{"formula": "BaCu2Se4Sn (100) surface", "sg": "Ama2", "case": "outermost layer a half-occupied layer of Ba, subsurface Se", "xc": "r²SCAN+rVV10", "outer atoms move out from slab middle (Ba) [Å]": -0.49}
{"formula": "sodalite-type Mg4N12P6S", "case": "arsenic incorporated on the sulfur sublattice (AsS)", "xc": "r²SCAN with HSE06 band edges", "zero phonon line (electron capture at charge 0) [eV]": 3.94, "relaxation energy (electron capture at charge 0) [eV]": 0.71, "mean phonon energy (electron capture at charge 0) [meV]": 56, "lower bound on the Huang Rhys factor (electron capture at charge 0)": 12.6, "classical barrier to nonradiative capture (electron capture at charge 0) [eV]": 3.71, "emission peak if radiative (electron capture at charge 0) [eV]": 3.24}
{"formula": "KTlSi", "sg": "P-6m2", "xc": "PET-MAD-S 1.6 (machine-learned potential)", "elastic constant C44 [GPa]": 10.76, "Poisson's ratio (Hill average)": 0.213, "longitudinal speed of sound in a polycrystal [km/s]": 3.213, "transverse speed of sound in a polycrystal [km/s]": 1.940, "elastic Debye temperature [K]": 201.3}
{"formula": "In11Y3", "sg": "Immm", "xc": "r2SCAN", "absorption of a small sphere in water (400 to 700 nm) [μm²/μm³]": 10, "absorption of a small sphere in water (700 to 1350 nm) [μm²/μm³]": 3.0}
{"formula": "Tl3ScPu3S8", "sg": "R-3m", "xc": "r²SCAN+rVV10", "nearest neighbours (Sc–S) [Å]": 2.62, "nearest neighbours (Pu–S) [Å]": 2.75, "nearest neighbours (Tl–S) [Å]": 3.19}
{"formula": "AlCuS4Zr", "sg": "Imma", "xc": "r2SCAN", "mean Bader charge (Cu) [e]": 0.61, "mean Bader charge (Al) [e]": 2.35, "mean Bader charge (Zr) [e]": 2.20, "mean Bader charge (S) [e]": -1.29}
{"formula": "As2CuO8Sr2", "sg": "C2/m", "xc": "r²SCAN and HSE06", "electronic permittivity": 2.82, "ionic permittivity": 4.76, "refractive index": 1.68, "birefringence": 0.075, "reflectance below the gap": 0.064, "electronic polarisability [Å³ per formula unit]": 18.0}
{"formula": "CdO", "sg": "Fm-3m", "case": "-4.5% uniaxial strain along [001]", "measured": "CdO (Fm-3m): optical gap 2.29 eV (polycrystal, direct, Burstein-shifted, electron concentration 0.9 to 1.6e20 cm-3, photocurrent quantum yield spectra)", "xc": "vdW-DF3-opt2", "calculated band gap [eV]": 0.00}
{"formula": "AgHf2(PO4)3", "sg": "R-3c", "xc": "r²SCAN with spin–orbit coupling", "valence spin splitting [meV]": 0.00, "valence spin splitting coefficient α [eV Å]": 0.00, "conduction spin splitting [meV]": 0.00, "conduction spin splitting coefficient α [eV Å]": 0.00}
{"formula": "Fr2I6Re", "sg": "Fm-3m", "xc": "r²SCAN+rVV10", "largest spin moment within a sphere [μB]": 2.13}
{"formula": "AgCl6Sn2Tl", "sg": "P1", "xc": "r²SCAN+rVV10", "electron density of states mass [m_e]": 1.4, "effective density of conduction states at 300 K [per cm³]": 4.3e+19, "distance to the next conduction band [eV]": 0.36, "hole mass [m_e]": 1.7, "hole density of states mass [m_e]": 1.9, "effective density of valence states at 300 K [per cm³]": 6.5e+19}
{"formula": "CoGe4Hf4Ni3", "sg": "I-42m", "xc": "HSE06", "calculated band gap [eV]": 0.00}
{"formula": "Co3Y3Zn", "sg": "Cmcm", "xc": "r2SCAN", "shear modulus [GPa]": 29.7, "Young's modulus [GPa]": 79.5, "Poisson ratio": 0.34, "density [g/cm³]": 6.31, "hydrostatic bulk modulus [GPa]": 83.1, "universal anisotropy index": 0.24}
{"formula": "Ag2HgSe4", "sg": "I41/a", "xc": "optB88-vdW", "elastic constant C44 [GPa]": 3.67, "Poisson's ratio (Hill average)": 0.396}
{"formula": "CoNi3", "sg": "P-6m2", "case": "+1% biaxial strain in the (0001) plane", "measured": "unstrained CoNi3 (alloy, Fm-3m): saturation moment per atom 0.9625 μB (magnetic induction)", "xc": "r2SCAN", "net moment [μB/atom]": 1.03}
{"formula": "O6SrTa2", "sg": "P4/mmm", "case": "at 300 K", "xc": "r2SCAN", "lattice thermal conductivity [W/(m K)]": 8.4, "isotopically pure lattice thermal conductivity [W/(m K)]": 8.4, "lattice thermal conductivity in 100 nm grains [W/(m K)]": 6.9, "lattice thermal diffusivity [mm²/s]": 3.5, "isochoric heat capacity [MJ/(m³ K)]": 2.38, "heat capacity weighted anharmonic linewidth percent of frequency": 2.9}
{"formula": "HoPt2Si", "sg": "Pnma", "xc": "r2SCAN", "mean Bader basin volume (Ho) [Å³]": 14.5, "mean Bader basin volume (Pt) [Å³]": 21.4, "mean Bader basin volume (Si) [Å³]": 11.5}
{"formula": "HgZn3Te4", "sg": "Pmn21", "case": "interstitial Zn", "xc": "r²SCAN+rVV10 with HSE06 band edges", "remark": "further charges may be stable", "transition level above valence band (+2/+1) [eV]": 0.67, "transition level below conduction band (+2/+1) [eV]": 0.97, "transition level above valence band (+1/0) [eV]": 0.79, "transition level below conduction band (+1/0) [eV]": 0.86}
{"formula": "Mo2NbW5", "sg": "I4/mmm", "xc": "HSE06", "energy of formation [eV/atom]": -0.04}
{"formula": "Ag2CuSnTe4", "sg": "I-42m", "xc": "HISS", "density of states within about 0.2 eV of the Fermi level [states/eV per atom]": 0.394}
{"formula": "AgO2Pd", "sg": "Pmna", "xc": "r2SCAN", "mean Bader basin volume (Ag) [Å³]": 16.3, "mean Bader basin volume (Pd) [Å³]": 16.1, "mean Bader basin volume (O) [Å³]": 10.7}
{"formula": "H8N2S2Sn4", "sg": "C2/c", "case": "+1% biaxial strain in the (001) plane", "xc": "r²SCAN+rVV10", "mean electron mass [m_e]": 0.66}
{"formula": "Ir2PtW", "sg": "Ama2", "xc": "r2SCAN", "interband ε2 (3 eV)": 34, "interband ε2 (5 eV)": 12}
{"formula": "BaBiO6Sb", "sg": "P312", "case": "on the lattice of BaBiAsO6", "xc": "PBEsol", "remark": "without LO-TO splitting", "top optical phonon [cm-1]": 653}